Experiment gives ZnO (P63mc) a thermal conductivity of 60 W/(m K) (300 K), a thermal conductivity of 60 W/(m K) (wurtzite, in the basal plane) and a thermal conductivity of 54 W/(m K) (single crystal, along c, 300 K). At the DFT-PBEsol level, zinc(II) oxide shows a lowest optical-branch frequency at the BZ center (negative for an imaginary mode) of 94.81 cm^-1, an average lattice thermal conductivity at 300 K of 47.27 W m⁻¹ K⁻¹, an in-plane (⊥ c) lattice thermal conductivity at 300 K of 45.01 W m⁻¹ K⁻¹, a c-axis lattice thermal conductivity at 300 K of 51.80 W m⁻¹ K⁻¹ and a mean phonon thermal conductivity κ<sub>ph</sub> at 300 K, excluding phonon-isotope scattering of 52.60 W m⁻¹ K⁻¹. At the DFT (r2SCAN) level, C<sub>2</sub>FeMn<sub>5</sub>Zn<sub>2</sub> in P4/mmm, no. 123 shows a largest site-resolved magnetic moment of 3.12 Bohr magnetons, a magnetization of 1.42 T, a Fermi-level spin polarization magnitude of 12 % and an energy change from FM to the most stable non-FM ordering of -13.1 meV per magnetic atom. As measured, Al2Ru (Fddd) has a Debye temperature of 520 K (orthorhombic TiSi2 type, ceramic, from elastic constants, ultrasonic pulse echo). According to DFT-PBEsol, TiSi2-type Al<sub>2</sub>Ru has a G<sub>H</sub> of 109.9 GPa, a VRH Young's modulus of 274.0 GPa, a polycrystalline Poisson's ratio ν (Hill average) of 0.246, a polycrystalline longitudinal sound velocity of 7.221 km s⁻¹, a v<sub>t</sub> (polycrystal) of 4.190 km s⁻¹ and a θ<sub>D</sub> from elastic constants of 578.5 K. According to r2SCAN+rVV10, ITe<sub>3</sub>Ti<sub>2</sub> in P-3m1, no. 164 has a net spin moment of 0.17 μB/atom. According to r2SCAN+rVV10, LaCBr in C2/m has an E<sub>exf</sub> of 12.9 meV/Å^2. At the DFT (r2SCAN) level, Al<sub>3</sub>Co<sub>2</sub>Fe in P4/mmm, no. 123 shows a V/N of 11.8 Å³/atom. Measurements on SnS2 (berndtite, P-3m1) at ambient pressure find a band gap of 2.1 eV. According to PBE+D3, 2H-SnS2 in P-3m1 (at 0.5 GPa) has a calculated band gap of 0.94 eV. According to DFT-PBE, NiZnSb in F-43m has a ρ<sub>calc</sub> of 7.73 g/cm^3, a formation energy with respect to competing phases of -19 meV per atom, an energy of cohesion of 3.08 eV atom⁻¹ and a total DOS at the Fermi energy of 0.40 per eV per atom. At the VASP (PBE+U) level, Ga<sub>21</sub>In<sub>15</sub>N<sub>36</sub>:C (thickness 700 nm, background doping 1e17 cm⁻³) shows an energy of the defect level above the VB edge of 0.6839 eV and a Voc of 1.49 V. According to r2SCAN+rVV10, ClHf<sub>3</sub>N<sub>3</sub>Se in R3m, no. 160 has a ρ<sub>calc</sub> of 9.19 g/cm^3, a formation energy with respect to competing phases of 6 meV per atom and an energy of cohesion of 6.85 eV atom⁻¹. At the DFT (r2SCAN) level, As<sub>2</sub>Co<sub>2</sub>Na in I4/mmm, no. 139 shows a net spin moment of 0.00 μB/atom. As measured, ZnGa2O4 (spinel, Fd-3m) has a density of 6.17 g/cm³ (single crystal). At the DFT (r2SCAN) level, ZnGa2O4 in I-42d shows a ρ<sub>calc</sub> of 5.37 g/cm^3, a formation energy with respect to competing phases of 69 meV per atom and an energy of cohesion of 4.59 eV atom⁻¹. In the lab, ZnS (F-43m) at ambient pressure shows a volume of 20.51 Å³/atom (diffraction). According to DFT-PBEsol, zinc-blende ZnS in F-43m (at 10 GPa) has a V/N of 17.3 Å³/atom. According to DFT-PBE, Ge<sub>5</sub>Si<sub>3</sub> in P3m1, no. 156 has a calculated energy of the lowest unoccupied state relative to the highest occupied state of 0.114 eV. According to Stillinger-Weber (force field), STeZn<sub>2</sub> in P-4m2, no. 115 ((001) in-plane biaxial strain of +1.5%) has a V/N of 24.5 Å³/atom. According to GW (G0W0 from PBE), 2H-silver cobalt oxide in P6<sub>3</sub>/mmc, no. 194 has a calculated band gap of 0.78 eV.